DFT results

triclinic Cu₂ZnSiTeS₃ [P1] was studied in r²SCAN, where its calculated band gap equals 1.51 eV.

rhombohedral BaCu₃ [R3̄m] was studied in HSE06, where its calculated band gap equals 0.00 eV.

Within r²SCAN, rhombohedral Pt₂Ti₁₃N₁₂ [R3̄m] is found to have a calculated band gap of 0.00 eV.

Experimentally, V3Pd (Pm-3n) has a band gap of 0 eV (A15, a metal, no gap). A15 V₃Pd [Pm3̄n] was studied in r²SCAN, where its calculated band gap equals 0.00 eV.

In the lab, unstrained HfSe2 (P-3m1) shows a band gap of 1.1 eV. CdI2-type hafnium diselenide (-0.8% uniaxial strain along [1-100]) was studied in r2SCAN+D3(BJ), where its calculated band gap equals 0.73 eV.

Li2HgSiS2Se2 [Fmm2] was studied in PBEsol, where its calculated band gap equals 1.27 eV.

VHf2MoC4 [Pmmm] was studied in HSE06, where its calculated band gap equals 0.00 eV.

hexagonal aluminum diboride [P6/mmm] (+3.6% shear strain between [11-20] and [1-100]) was studied in LDA, where its calculated band gap equals 0.00 eV.

monoclinic Ga₂UBr₈ [C2/m] was studied in HSE06, where its calculated band gap equals 2.51 eV.

cubic FeCo₇ [Fm3̄m] (+2% biaxial strain in the (001) plane) was studied in MS-B86bl, where its calculated band gap equals 0.00 eV.

In experiments on unstrained InGaS3 (P61), the band gap is 2.73 eV (imaging spectroscopic ellipsometry). orthorhombic InGaS₃ [Cmc2₁] (+2.4% biaxial strain in the (010) plane) was studied in mTASK, where its calculated band gap equals 2.85 eV.

Within HSE06, C16H32N6NiO14 [P-1] is found to have a calculated band gap of 4.21 eV.

LiPmTe2 [R-3m] was studied in HSE06 (remark: 4f levels left out), where its calculated band gap equals 1.34 eV.

Within HSE06, tetragonal La₄Ga₂O [I4/mmm] is found to have a calculated band gap of 0.00 eV.

Within HSE06, trigonal Mg₆Pt₂Ag [P3̄m1] is found to have a calculated band gap of 0.00 eV.

trigonal KErSnI₆ [P312] was studied in HSE06 (remark: 4f levels left out), where its calculated band gap equals 3.63 eV.